Simulation summary

compound	symmetry	case	method	V/N [Å^3/atom]	measured
TaTi3C2Ge2	Pmm2	-0.8% [001] uniaxial strain	PET-OMAD-S (machine-learned potential)	14	-
zirconium disulfide	R-3m	-	MACE-MPA-0+D3(BJ) (machine-learned potential)	23	-
KSrInAs2	C2/m	-	r²SCAN+rVV10	31	-
NbRh2Zn	I4/mmm	-	r²SCAN	15	-
Ni5RhSe12	C2/m	-	r²SCAN+rVV10	19	-
SrHfP2O8	P-3	-	SevenNet-l3i5 (machine-learned potential)	14	-
(Ta0.875Ru0.125)2O5	C2/c	random mixed crystal	r²SCAN	12	-
Ca3IrGe3	Cmcm	-	r²SCAN	22	-
copper monosulfide	P4/nmm	-	r²SCAN	18	CuS (P63/mmc): volume 17.01 Å³/atom (diffraction)
Zn2TaN3	Cmc21	-	GGA-PBEsol	12	-
Hf2V3Cr	R-3m	-	GGA-PBEsol	15	-
V5GaC2	Immm	-	r²SCAN	11	-
HfTiZr2Ta4Ge4	P4mm	-1% [100] uniaxial strain	PET-MAD-S 1.6 (machine-learned potential)	18	-
Mn3Fe9Co	P1	-	r²SCAN	12	-
La4Ir2F	Fd-3m	-	r²SCAN	29	-
In2GaPAs2	Imm2	-	r²SCAN	26	-